Simulation summary

- monoclinic Sc3CoRh2Pt6 in C2/m, -3.6% biaxial strain in the (001) plane: r2SCAN longest Rh bond length in the first coordination shell 2.857 Å, strain along the (001) plane normal 2.356 %
- rhombohedral CoTi4(PO4)6 in R-3: r2SCAN+U shifted to the HSE06 gap n(0) 1.83, high-frequency relative permittivity 3.35, 589 nm refractive index 1.88, Δn(λ → ∞) 0.010, optical anisotropy Δn (589 nm) 0.014, Abbe number Vd 24
- rhombohedral BaPb2Sb2 in R-3m: r2SCAN+rVV10 ratio of absorption cross-section to particle volume for a small sphere suspended in water at wavelengths of 400 to 700 nm 6.9 μm²/μm³, ratio of absorption cross-section to particle volume for a small sphere suspended in water at wavelengths of 700 to 1350 nm 1.8 μm²/μm³
- CsErZnTe3 in Cmcm: r2SCAN (remark: 4f levels left out) theoretical smallest direct band-gap energy Eg,dir 1.78 eV; vs observed: band gap 2.12 eV (orthorhombic, approximate)
- rhombohedral KIBr2(11-20) in R-3m, 7.9 Å film: HISS theoretical bandgap energy 3.42 eV
- LaPd6Al12 in R-3m: r2SCAN unscreened Drude plasma energy 2.88 eV, lowest principal unscreened plasma frequency 2.81 eV, lowest plasmon frequency 16.08 eV, solar absorptivity of the opaque material 40 %, luminous transmittance T_lum for a 10 nm thin film 16 %, width of the hyperbolic frequency range 0.00 eV
- Sn2TeSe in R-3m: r2SCAN+rVV10 color coordinate L* 87, a* 3, CIELAB yellow-blue coordinate b* 1, colour coordinate C* (CIELAB) 3
- amorphous SiN:H (67 at.% Si, 23 at.% N and 10 at.% H, mass density 2.348 g cm⁻³): r2SCAN+rVV10 (remark: a learned potential made the glass) harmonic phonon specific heat at 100 K 0.256 kJ/(kg K), harmonic phonon specific heat at 150 K 0.425 kJ/(kg K), harmonic phonon specific heat at 200 K 0.562 kJ/(kg K), harmonic phonon specific heat at 250 K 0.668 kJ/(kg K), harmonic phonon specific heat at 300 K 0.750 kJ/(kg K), harmonic phonon specific heat at 400 K 0.863 kJ/(kg K)
- cubic xenon (Xe) in Im-3m: rVV10 theoretical minimum direct energy gap 5.722 eV; vs observed: Xe (Fm-3m): optical gap 8.36 eV (n=1 exciton in VUV absorption)
- orthorhombic Sc5TaIr6 in Immm: r2SCAN formation enthalpy -1.02 eV per atom
- orthorhombic La2SeS2 in Cmc21: r2SCAN+rVV10 me* along b 0.42 m_0, electron effective mass along [100] 0.45 m_0, electron m* (∥ c) 0.50 m_0
- triclinic KVOBr3Cl in P1, +1.5% biaxial strain in the (001) plane: r2SCAN volume 27.6 Å3/atom